The first ionization energy is 6.28 eV for Cf, 6.37 eV for Es, 6.63 eV for No and 4.96 eV for Lr.